DFT results

Calculations on CaSi$_2$B$_2$O$_8$ (space group P$\bar{1}$, no. 2) with HSE06 yield a calculated band gap of 8.03 eV.
Calculations on the (11$\bar{2}$0) face of Ti$_3$TaAl$_2$C$_2$ (space group P3m1, no. 156) (7.6 Å thick film) with r2SCAN yield a calculated band gap of 0.00 eV.
With r2SCAN+rVV10, we obtain for Zr$_3$Ag (space group P6$_3$/mmc, no. 194) a calculated band gap of 0.00 eV.
In experiments on CuNbO3 (C2/m), the band gap is 2.0 eV. Calculations on CuNbO$_3$ (space group C2/m, no. 12) with DD-r2SCANH yield a calculated band gap of 2.49 eV.